First-principles data

Au3NbTe2Se2 in Cmm2, No. 35
functional: DFT-HSE06
calculated min. direct gap: 1.87 eV
calculated energy gap including spin-orbit interaction: 1.46 eV
calculated direct band gap with SOC: 1.84 eV

C33H20 in I-4
functional: DFT-HSE06
calculated min. direct gap: 4.24 eV
calculated energy gap including spin-orbit interaction: 4.22 eV

Cs-Mg-In-Sn compound Cs3MgInSn3 in P2_1/m, No. 11
functional: r2SCANh
calculated min. direct gap: 1.56 eV
calculated energy gap including spin-orbit interaction: 1.52 eV
ρ: 3.98 g/cc
energy relative to competing phases: 32 meV per atom

Lu2Si2O7 in P-1
functional: DFT-HSE06
calculated min. direct gap: 6.51 eV
calculated energy gap including spin-orbit interaction: 6.34 eV
measured: Lu2Si2O7 (C2/m): optical gap = 7.15 eV (10 K, exciton peak in synchrotron VUV luminescence excitation)